Sn2CaO3 in Pnma by r2SCAN + spin-orbit coupling → undoped Seebeck coefficient (a, 900 K) -827 μV/K, undoped Seebeck coefficient (b, 900 K) 208 μV/K, undoped Seebeck coefficient (c, 900 K) -599 μV/K
AlIn2Sb3 in I-4m2, n-type carriers by r2SCAN + spin-orbit coupling (remark: The undoped crystal's own electrons and holes change the coefficient by 10 μV/K or more up to 10¹⁸ per cm³ at 900 K, and the second set's often at heavier doping and lower temperature too. Those values hang on the gap, and on giving electrons and holes the same relaxation time. r2SCAN usually makes a gap too narrow. HSE06 gives these bands a gap of 0.70 eV) → highest power factor over relaxation time (300 K) 13 ×10¹⁰ W/(m K² s), highest power factor over relaxation time (600 K) 33 ×10¹⁰ W/(m K² s), highest power factor over relaxation time (900 K) 62 ×10¹⁰ W/(m K² s)
ordered LiTe0.5S1.5 in P21/c by HSE06 → calculated least direct gap 1.84 eV, calculated band gap with spin-orbit coupling 1.78 eV, calculated least direct gap with spin-orbit coupling 1.82 eV [experimental value: band gap 1.95 eV (powder, diffuse reflectance), optical gap 1.95 eV (at an unstated temperature, from the optical absorption spectrum)]
NaSnAsSe3 in P21/m by r2SCAN+rVV10 → field gradient Vzz (As) -4.05 ×10²¹ V/m², field gradient's asymmetry (As) 0.18, quadrupole coupling size (As) 30.5 MHz, highest NQR line (As) 15.3 MHz
Ni2CoHf in P4/mmm by r²SCAN → calculated band gap 0.0 eV
Pt4Ti2HfSb4 in I-42m by r²SCAN (remark: without LO-TO splitting) → highest zone-center phonon 264 cm-1
Mn2WSi in Fm-3m by PET-OMAD-S (machine-learned potential) (remark: without LO-TO splitting) → highest zone-center phonon 327 cm-1
TiNbPt6 in P4/mmm by r²SCAN → states at the Fermi level 0.75 per eV per atom
CsMn2SbBr2 in P-42m by r²SCAN → density 4.30 g/cm³, energy above competing phases 69 meV/atom, cohesive energy 3.09 eV/atom
TiZrHfN3 in P-3m1 by PBEsol → bulk modulus 275 GPa
CsMo2O13P3 in P21 by r2SCAN+U → energy above hull 0.0 meV/atom, density 3.47 g/cm³
Sn2Zn3O7 in Cmc21, T = 600 K by r²SCAN → lattice thermal conductivity 3.2 W/(m K), isotopically pure lattice thermal conductivity 3.2 W/(m K), lattice thermal conductivity in 100 nm grains 2.5 W/(m K), lattice thermal diffusivity 0.92 mm²/s, isochoric heat capacity 3.49 MJ/(m³ K), heat capacity weighted anharmonic linewidth percent of frequency 4.8
UOCl2 in Pbam by r2SCAN+U → other spins edge below the valence band top 1.32 eV, other spins edge above the conduction band bottom 1.03 eV
Cr4NbHf in F-43m, (110) in-plane biaxial strain of +1.5% by MACE-MPA-0 (machine-learned potential) → volume 15 Å³/atom
In0.0625Al0.5Ga0.4375As/AlGaAs (12.5% Al), coherently strained to (001)-oriented AlAs0.75P0.25 by HSE06 + spin-orbit coupling → electron barrier from the first layer into the second -0.185 eV, hole barrier from the first layer into the second -0.188 eV, calculated first layer's gap 1.85 eV, calculated second layer's gap 1.47 eV
TiNb2P in Cmcm by r²SCAN → field gradient Vzz (Ti) 2.22 ×10²¹ V/m², field gradient's asymmetry (Ti) 0.55, quadrupole coupling size (Ti) 13.3 MHz, highest NQR line (Ti) 2.75 MHz, field gradient Vzz (Nb) -3.82 ×10²¹ V/m², field gradient's asymmetry (Nb) 0.90
Fm-3m Pt(110) on R-3m Pt3Te4(0001) by r2SCAN+rVV10 → work of separation 2.17 J/m², shortest distance across 2.47 Å, contact potential 0.63 eV
SnPdGdLi in F-43m by HSE06 → calculated least direct gap 1.07 eV, calculated band gap with spin-orbit coupling 0.44 eV
Y6ZnSn2 in P-62m by r²SCAN → nearest neighbours (Y–Zn) 2.97 Å, nearest neighbours (Y–Sn) 3.18 Å
MoThSi2 in Pnma by r²SCAN → magnetic moment 0.0 μB/atom
AuCuPd6 in P4/mmm by r²SCAN → bulk modulus 175 GPa
Co2RbCs3Br8 in P-3m1 by r2SCAN+U+rVV10 → magnetic moment 0.0 μB/atom
ErPm2Tl3Te6 in C2/m by r2SCAN+rVV10 → electrons per atom (filled shells, Tl 6s) 1.9, band centre from the valence band top (filled shells, Tl 6s) -5.39 eV, electrons per atom (filled shells, Tl 6p) 1.0, electrons per atom (filled shells, Pm 5d) 1.9, electrons per atom (filled shells, Er 5d) 1.9, electrons per atom (filled shells, Te 5s) 1.7
TiHf2B6 in P6/mmm by PBEsol → formation energy -1.1 eV/atom